First-principles data

Compound & Symmetry & System & Method & Remark & Volume per atom [Å^3/atom] & experimental value \\
\hline
Mn2CdGe & I4mm & - & r²SCAN & doubtful: the cells may be in different spin or electronic states, so their differences needn't come from the stated change & 14.8 & - \\
TaMo2 & Cmcm & - & PET-OMAD-S (machine-learned potential) & - & 16.0 & - \\
Ni$_{3}$Nb & Pmmn, #59 & -1% strain applied along the [100] axis & PET-OMAD-S (machine-learned potential) & - & 11.9 & unstrained Ni3Nb (Pmmn): volume 12.44 Å³/atom (diffraction) \\
B2Al4P3Sb3 & P-4m2 & - & PET-MAD-S 1.6+D3(BJ) (machine-learned potential) & - & 20.9 & - \\
ordered Pd$_{2}$In$_{0.5}$Ga$_{2.5}$ & Cm, #8 & - & rMS-RPBEl & - & 16.9 & - \\
NpBaNa$_{2}$F$_{8}$ & I$\bar{4}$m2, #119 & - & r²SCAN & - & 15.5 & - \\
ZrCu2In & Fm-3m & at 8 GPa & WC & - & 15.2 & ZrCu2In (Fm-3m) at ambient pressure: volume 16.15 Å³/atom (diffraction) \\
Er2Cu2In & P4/mbm & - & r²SCAN & - & 20.3 & - \\
GaPt$_{2}$LaSi & P4/nmm, #129 & - & r²SCAN & - & 18.9 & - \\
SnCdS$_{2}$ & Amm2, #38 & - & rev-vdW-DF2 & - & 23.7 & - \\
AuPd$_{6}$V & P4/mmm, #123 & - & r²SCAN & - & 15.0 & - \\
Ga$_{3}$NiLa & I4mm, #107 & - & SOGGA & - & 18.1 & - \\
In$_{2}$SrI$_{4}$ & C2/m, #12 & at 4 gigapascals & r²SCAN & - & 34.8 & - \\
ScAu4 & I4/m & - & MS2 & - & 17.2 & - \\
GeP & R3m & - & r2SCAN+rVV10 & - & 21.9 & GeP (C2/m): volume 20.75 Å³/atom (90 K, diffraction) \\
Mg$_{4}$CsAs$_{3}$ & P4/mmm, #123 & - & r²SCAN & - & 27.1 & - \\
OsBa$_{2}$K$_{3}$O$_{6}$ & C2/m, #12 & - & r²SCAN & - & 17.7 & - \\
Ga$_{2}$BaI$_{6}$ & P4$_{2}$/m, #84 & - & r2SCAN+rVV10 & - & 46.2 & - \\
Zn$_{2}$CuPd$_{8}$ & C2/m, #12 & - & r²SCAN & - & 14.3 & - \\
SnHf$_{3}$ & Pm$\bar{3}$n, #223 & - & r²SCAN & - & 21.6 & - \\
Ru$_{2}$Co & R$\bar{3}$m, #166 & - & r²SCAN & - & 12.8 & - \\
WSn$_{2}$S$_{5}$Se & P3m1, #156 & - & optB88-vdW & - & 22.2 & - \\
half-Heusler BiCoHf & - & - & N12 & - & 18.9 & - \\
Fe4PtNi & P6/mmm & -2% biaxial strain in the (0001) plane & EAM (force field) & - & 11.0 & - \\